| Formula | Symmetry | System | Functional | Remark | Result | measured |
|---|---|---|---|---|---|---|
| K2ZrGe2O7 | C2/c | - | r2SCAN meta-GGA | - | bulk modulus B 67 GPa | - |
| La2CuS4 | P2_1/c | absolute temperature 300 K | r2SCAN meta-GGA | - | phononic part of the thermal conductivity for heat flow along the crystallographic a axis 0.52 W/m-K; LTC along the b-axis 0.64 W/m-K; lattice thermal conductivity along the c axis 0.56 W/m-K | - |
| zinc cyanamide | I-4m2 | - | PET-OMat-S (machine-learned potential) | - | bulk modulus B 81 GPa | - |
| Ra2La(CO3)3F | P2_1/m | - | r2SCAN meta-GGA | - | E_f -2.61 eV/atom | - |
| SiP2O7 | P-1 | - | r2SCAN meta-GGA | - | effective hole mass along a direction 4° from the a axis 2.5 mₑ; hole mass 18° off [111] 13 mₑ; hole mass 7° off [01−1] 43 mₑ | - |
| Li3Cr2ZrS6 | C2/m | - | r2SCAN meta-GGA | - | Vzz(Cr) 2.88 ×10²¹ V/m²; asymmetry parameter of the electric field gradient at Cr 0.11; size of the Cr NMR quadrupolar coupling CQ 10.5 MHz; max. NQR freq. (Cr) 5.24 MHz; Vzz(Zr) -2.93 ×10²¹ V/m²; asymmetry parameter of the electric field gradient at Zr 0.06 | - |
| MoNi3Rh3 | P6_3/m | - | r2SCAN meta-GGA | - | saturation magnetic polarisation Js 0.33 T; Fermi-level spin polarization -43 % | - |
| HfSi(001) (Pnma)/Gd3BiO3(001) (C2/m) interface | - | - | r2SCAN+rVV10 | this method failed a lab check: work of separation | work of separation 1.88 J/m^2 | - |
| MgHfAu2 | Fm-3m | - | r2SCAN meta-GGA | - | lightness in the CIE L*a*b* color space 72; color coordinate a* 5; CIE b* 14; colour coordinate C* (CIELAB) 15 | - |
| Hg2GeO4 | Fddd | V_Ge, in equilibrium with the host's decomposition products | r2SCAN+rVV10 with HSE06 band edges | further charges may be stable | ΔHf (EF = E_VBM + Eg/2) 4.57 eV | - |
| ScTa4B6 | Cmmm | (021) surface, terminated by half a layer of Sc over Ta | r2SCAN meta-GGA | - | work function 3.58 eV | - |
| Ce3AuS6 | Cmc21 | - | r2SCAN meta-GGA | - | E above hull 70 meV per atom; E_coh 5.11 eV/atom; density 5.63 g/cc; formation energy with SOC -1.808 eV/atom | - |
| VWSn | I4/mmm | (101) surface, 12.5 Å film | AM05 | doubtful: it includes the strain energy of another functional's geometry | surface energy 2.34 J/m^2 | - |
| In4GeS4 | Pa-3 | - | r2SCAN meta-GGA | - | E above hull 0.0 meV per atom; E_coh 3.45 eV/atom; density 4.71 g/cc | - |
| As2SeS2 | P2_1/c | - | r2SCAN+rVV10 and r2SCAN | - | dimensionless Fröhlich coupling strength for electrons 0.691; electron-polaron binding energy Eb 18 meV; polaron effective mass m*p (electron) 0.66 mₑ; valence-band Fröhlich constant 0.733; stabilisation energy of the hole polaron 19 meV; effective mass of the hole polaron 0.81 mₑ | - |
| Ti3Ir | Fm-3m | - | DFT (PBEsol) | not the ground state | mean atomic volume 15.0 A^3/atom | Ti3Ir (Pm-3n): volume 15.71 Å³/atom (diffraction) |
| ordered PtSe1.4Te0.6 | Cm | sheet, thickness 1 layer | r2SCAN+D3(BJ) | - | energy of cleavage 0.47 J/m^2 | - |
| CsBC3ClF9 | P213 | - | r2SCAN shifted to the HSE06 gap | - | direct absorption onset at α = 10 μm⁻¹ 9.63 eV; direct-transition absorption coefficient α(589 nm) 0.00 per μm; ideal solar cell efficiency η (thickness L = 0.5 μm, direct absorption) 0.0 % | - |
| sodium hexachlorotitanate | R-3 | - | r2SCAN+rVV10 | - | density of states effective mass for electrons 17 mₑ; effective density of states for electrons at room temperature 1.7e+21 cm⁻³; energy separation to the next conduction band 0.00 eV; valence-band hole effective mass 1.6 mₑ; mh* (DOS) 1.8 mₑ; effective DOS Nv (T = 300 K) 6.3e+19 cm⁻³ | - |
| Cs3B6H12Se4Br | P6_3mc | - | r2SCAN meta-GGA | - | highest thickness-shear piezoelectric coupling K² 0.3 %; maximum clamped-film piezoelectric constant e31,f 0.03 C m⁻²; max. energy harvesting FoM 0.02 GPa | - |
| Mg2Ir | Cmcm | - | r2SCAN meta-GGA | - | 5d-projected local density of states at the Fermi level per eV per iridium atom 0.25 | - |
| Ag2HgGeO4 | Fmm2 | - | r2SCAN meta-GGA | - | interband part of Im ε(ω) at a photon energy of 3 eV 1.9; interband part of Im ε(ω) at a photon energy of 5 eV 3.0 | - |
| α-beryllium sulfate | - | electrons | r2SCAN + spin-orbit coupling | - | thermopower at 900 K for a doping level of 1e+18 cm⁻³ -570 uV/K; thermopower at 900 K for a doping level of 1e+19 cm⁻³ -372 uV/K; thermopower at 900 K for a doping level of 1e+20 cm⁻³ -185 uV/K | - |
| Mo3Ru2Cu3 | R32 | - | vdW-DF-cx | - | mean density of states in a window of roughly ±0.2 eV centred on EF 0.666 states/eV per atom | - |